First-principles data

formula; space group; system; measured; functional; result
tetragonal VNbBa2O6; I4/mmm, #139; -; -; r²SCAN+U; "isochoric heat capacity (50 K) 33 J/(mol K); isochoric heat capacity (100 K) 89 J/(mol K); isochoric heat capacity (200 K) 166 J/(mol K); isochoric heat capacity (298 K) 202 J/(mol K); isochoric heat capacity (600 K) 235 J/(mol K); isochoric heat capacity (1000 K) 244 J/(mol K)"
orthorhombic yttrium oxide fluoride (YOF); Pnma, #62; -; -; r²SCAN; "vibrational entropy (50 K) 3.3 J/(mol K); vibrational entropy (100 K) 14.7 J/(mol K); vibrational entropy (200 K) 42.0 J/(mol K); vibrational entropy (298 K) 64.8 J/(mol K); vibrational entropy (600 K) 111.6 J/(mol K); vibrational entropy (1000 K) 148.8 J/(mol K)"
cubic Zn2Pd6La3; Im-3m, #229; -; -; r²SCAN; "energy above hull 36 meV/atom; cohesive energy 4.36 eV/atom; states at Fermi level 0.46 per eV per atom; unenhanced Sommerfeld coefficient 11.8 mJ/(mol K²); density 8.74 g/cm³"
NiAs-type titanium monoantimonide (TiSb); -; -; -; a learned potential, harmonic, on a structure that the potential relaxed and DFT didn't; "ratio of the lowest phonon gap's upper edge to its lower (1 if there is no gap) by a learned potential 1.27; zero-point energy by a learned potential 31.6 meV per atom; vibrational entropy at 298 K by a learned potential 67.2 J/(mol K)"
ZrZn2; P6/mmm; -; "ZrZn2 (Fd-3m): Sommerfeld coefficient 45 mJ/(mol K²) (at a low temperature, from the heat capacity, on a single crystal); ZrZn2 (cubic, Fd-3m): density 7.16 g/cm³"; r²SCAN; "energy above hull 23 meV/atom; cohesive energy 3.23 eV/atom; states at Fermi level 0.69 per eV per atom; unenhanced Sommerfeld coefficient 4.89 mJ/(mol K²); density 7.22 g/cm³"
monoclinic PtPdY2; P21/m, #11; -; -; r²SCAN; "energy above hull 1 meV/atom; cohesive energy 5.65 eV/atom; states at Fermi level 0.60 per eV per atom; unenhanced Sommerfeld coefficient 5.64 mJ/(mol K²); density 8.98 g/cm³; formation energy with spin-orbit coupling -1.127 eV/atom"
tetragonal FeCoCaF6; P42nm, #102; -; -; r²SCAN+U; "isochoric heat capacity (50 K) 37.8 J/(mol K); isochoric heat capacity (100 K) 97.2 J/(mol K); isochoric heat capacity (200 K) 167.4 J/(mol K); isochoric heat capacity (298 K) 194.4 J/(mol K); isochoric heat capacity (600 K) 216.0 J/(mol K); isochoric heat capacity (1000 K) 221.4 J/(mol K)"
trigonal Al2CaC2; P-3m1, #164; -; -; first-order quasi-harmonic phonons in HSE06 (with r²SCAN's k-mesh correction); "mean linear thermal expansion at 300 K by HSE06 7.5 10⁻⁶/K; mean linear thermal expansion from 300 to 1000 K by HSE06 9.3 10⁻⁶/K; mean Grüneisen parameter at 300 K by HSE06 1.27; thermal pressure coefficient at 300 K by HSE06 2.91 MPa/K; Reuss bulk modulus at 300 K by HSE06 127.4 GPa; heat capacity at constant pressure at 300 K by HSE06 90.5 J/(mol K)"
tetragonal PaGeS4; I41/amd, #141; -; -; r²SCAN; "energy above hull 79 meV/atom; cohesive energy 4.78 eV/atom; states at Fermi level 0.17 per eV per atom; unenhanced Sommerfeld coefficient 2.40 mJ/(mol K²); density 4.87 g/cm³; formation energy with spin-orbit coupling -1.112 eV/atom"
SrZnB2O5; C2; -; -; r²SCAN; "isochoric heat capacity (50 K) 29.7 J/(mol K); isochoric heat capacity (100 K) 68.4 J/(mol K); isochoric heat capacity (200 K) 115.2 J/(mol K); isochoric heat capacity (298 K) 144.9 J/(mol K); isochoric heat capacity (600 K) 189.9 J/(mol K); isochoric heat capacity (1000 K) 209.7 J/(mol K)"
Mg4RhPd2; Cmmm; -; -; r²SCAN; "energy above hull 72 meV/atom; cohesive energy 3.45 eV/atom; states at Fermi level 0.34 per eV per atom; unenhanced Sommerfeld coefficient 5.67 mJ/(mol K²); density 5.63 g/cm³"
V3Mn3C; Fd-3m; double counting: fixed, bands: r2scan, kelvin: 600; -; r²SCAN+DMFT at 600 K with a fixed double counting; "magnetic ions' share of the states at the poorer edge of the gap by DMFT, taken as 0 if there is no gap or a wide band sets it 0.00 %; electronic heat capacity coefficient by DMFT 36.4 mJ/(mol K²)"
monoclinic diantimony triselenide (Sb2Se3); P21/m, #11; -; Sb2Se3 (Pnma): heat capacity 127 J/(mol K) (298 K), standard entropy 213 J/(mol K) (298.15 K, low-temperature calorimetry); GGA-PBEsol; "lowest optical phonon at the zone centre (negative if imaginary) 38.90 cm⁻¹; mean linear thermal expansion coefficient at 300 K 19.72 10⁻⁶/K; mean Grüneisen parameter at 300 K 0.974; heat capacity at constant pressure at 300 K 123.60 J/(mol K); entropy at 298.15 K 227.90 J/(mol K)"
CuNi4O5; P-1; -; -; harmonic phonons (r²SCAN+U, with PBEsol+U's Born charges); "ratio of the lowest phonon gap's upper edge to its lower (1 if there is no gap) by r2SCAN+U 1; zero-point energy by r2SCAN+U 58.7 meV per atom; vibrational entropy at 298 K by r2SCAN+U 194 J/(mol K); harmonic heat capacity at 298 K by r2SCAN+U 203 J/(mol K); harmonic heat capacity per volume at 298 K by r2SCAN+U 3.66 MJ/(m³·K)"
orthorhombic manganese(IV) oxide (MnO2); Pbca, #61; -; MnO2 (P42/mnm): heat capacity 54.78 J/(mol K) (298.15 K, assessed table based on Robie and Hemingway's adiabatic calorimetry); r²SCAN, quasi-harmonic to first order, at constant pressure, with the electrons' part, if any; heat capacity at constant pressure at 300 K by r2SCAN 52.5 J/(mol K)
monoclinic Bi2Au2Ag3; C2/m, #12; -; -; r²SCAN; "energy above hull 107 meV/atom; cohesive energy 2.80 eV/atom; states at Fermi level 0.32 per eV per atom; unenhanced Sommerfeld coefficient 5.25 mJ/(mol K²); density 12.49 g/cm³; formation energy with spin-orbit coupling 0.080 eV/atom"